Computed values

[HSE06 with spin–orbit coupling] TiAsTe [Immm], valence-band holes: highest power factor normalised by the relaxation time at 300 K = 2.3 ×10¹⁰ W/(m K² s), highest power factor normalised by the relaxation time at 600 K = 10 ×10¹⁰ W/(m K² s), highest power factor normalised by the relaxation time at 900 K = 18 ×10¹⁰ W/(m K² s)
[r2SCAN] FeTi4S8 [C2/m]: volume per atom = 18.0 Å³ per atom [measured: volume = 17.82 Å³/atom (diffraction)]